Calculated properties

Ag2 Mn1 Se4 Si1 [Pc] by r2SCAN -> bulk modulus 52 GPa
C7H3Br2N [C2/m] by r2SCAN + SOC -> valence spin splitting 0.00 meV, valence spin splitting coefficient α 0.00 eV Å, conduction spin splitting 0.00 meV, conduction spin splitting coefficient α 0.00 eV Å
amorphous As22Sb22Te32Se24 by r2SCAN+rVV10 (remark: a learned potential made the glass; its conductivities tend to be high) -> Cahill-Pohl minimum thermal conductivity at 300 K 0.26 W/(m K), Cahill-Pohl minimum thermal conductivity at high temperature 0.26 W/(m K), longitudinal speed of sound 2.25 km/s, transverse speed of sound 1.21 km/s
NH4B6PO10(OH)4·H2O [P-1] by HSE06 -> calculated band gap 7.9 eV
La2GaN3 [C2/c] by r2SCANh (remark: without LO-TO splitting) -> highest zone-center phonon 807 cm-1
barium calcium oxide BaCa5O6 [C2/m] by HSE06 (remark: doubtful) -> hole mass (harmonic mean over directions) 1.240 m_e
chalcopyrite GaAlN2 by HSE06 -> electronic permittivity 4.65, refractive index 2.16, birefringence 0.001, reflectance below the gap 0.134, electronic polarisability 5.71 Å³ per formula unit [expt.: Al0.5Ga0.5N (alloy, P63mc): electronic permittivity = 4.4 (film, in the basal plane, infrared ellipsometry)]
rhombohedral BaTiO3, v_Ba defect by r2SCAN with HSE06 band edges -> transition level above valence band (+2/+1) 0.76 eV, transition level below conduction band (+2/+1) 3.21 eV
sodium copper oxide NaCuO [I4/mmm] by r2SCAN+U -> share of the heat-carrying phonons' scattering that is by four-phonon collisions at 300 K by the Boltzmann equation in r2SCAN+U 10.7 %
TiTaMo [Cmcm] by r2SCAN -> quadrupole coupling size (Ta) 482 MHz, highest NQR line (Ta) 102 MHz, field gradient Vzz (Mo) 2.23 ×10²¹ V/m², field gradient's asymmetry (Mo) 0.16, quadrupole coupling size (Mo) 1.19 MHz, highest NQR line (Mo) 0.354 MHz
Ge1 N4 Sn1 Zn2 [Pmn21], (1 1 0)-oriented surface, GeN termination above ZnN by r2SCAN -> calculated gap at face 1.03 eV
barium indium oxide BaIn2O4 [P21/c], neutral v_Ba defect, 4e (0.08, 0.24, 0.44), Ba-rich environment by r2SCAN -> formation energy 8.8 eV